crystal  symmetry  theory  bulk modulus (Reuss bound) at 300 K calculated with r²SCAN [GPa]  lab value
YScAl2O6  Pmn21, orthorhombic  r²SCAN, Reuss's bound at 300 K  209.5  -
CaThTa2O8  C2, monoclinic  r²SCAN, Reuss's bound at 300 K  131.3  -
hexagonal C40 titanium disilicide  -  r²SCAN, Reuss's bound at 300 K  143.8  TiSi2 (Fddd): bulk modulus 148.9 GPa (single crystal, Hill average of Nakamura's measured elastic constants)
ilmenite-type MgGeO3  R-3  r²SCAN, Reuss's bound at 300 K  177.3  bulk modulus 187 GPa (ilmenite structure, isothermal, pressure derivative assumed 4, static compression)
monoclinic strontium metaniobate  -  r²SCAN, Reuss's bound at 300 K  117.3  -